Benchmark for CuCrO2 (R-3m)

Heat capacity at 300 K
- calculated, PET-OMat, quasi-harmonic to first order, at constant pressure (on a structure that the potential relaxed and DFT didn't), by a learned potential: 76 J/(K mol CuCrO2)
- calculated, r2SCAN+U, quasi-harmonic to first order, at constant pressure, with the electrons' part, if any: 74.8 J/(K mol CuCrO2)
- calculated, a learned potential, quasi-harmonic to first order, at constant pressure, on a structure that the potential relaxed and DFT didn't: 74.4 J/(K mol CuCrO2)
- experiment: 76.52 J/(mol K) (heat capacity, powder, 298.15 K, DSC and drop calorimetry)

Bulk modulus
- calculated, r2SCAN+D3, Reuss's bound, as under hydrostatic pressure: 160 GPa
- calculated, BLYP, Reuss's bound, as under hydrostatic pressure: 130 GPa
- calculated, r2SCAN: 173 GPa
- calculated, HSE06+D3: 180 GPa
- calculated, PBE0: 173 GPa
- calculated, HSEsol: 185 GPa
- calculated, HSE06+D3, Reuss's bound, as under hydrostatic pressure: 168 GPa
- calculated, PBEsol: 159 GPa
- calculated, HSE06: 172 GPa
- calculated, r2SCAN+U: 170 GPa
- calculated, SCAN, Reuss's bound, as under hydrostatic pressure: 164 GPa
- calculated, r2SCANh, Reuss's bound, as under hydrostatic pressure: 166 GPa
- calculated, LDA, Reuss's bound, as under hydrostatic pressure: 116 GPa
- calculated, revPBE: 142 GPa
- experiment: 156.7 GPa (powder, high-pressure X-ray diffraction)
- experiment: 156 GPa (3-layer polytype, powder, synchrotron XRD in diamond anvil cell)

Lattice thermal conductivity at 300 K
- calculated, r2SCAN+U: 66 W/(m K)
- experiment: 5.5 W/(m K) (thermal conductivity, polycrystal, 300 K)

Band gap
- calculated, r2SCANh: 2.92 eV
- calculated, PBEsol with ACBN0's U's: 2.03 eV
- calculated, HSE06: 3.27 eV
- calculated, RPBE: 1.35 eV
- calculated, r2SCAN: 1.95 eV
- calculated, revTPSS: 1.53 eV
- calculated, PBE0: 4.05 eV
- calculated, LDA: 1.00 eV
- calculated, PBEsol: 0.91 eV
- calculated, HSE06+D3: 3.33 eV
- calculated, G0W0@HSE06: 3.32 eV
- calculated, r2SCAN+U+rVV10: 2.37 eV
- calculated, PBE: 1.34 eV
- calculated, BLYP: 1.45 eV
- experiment: 3.2 eV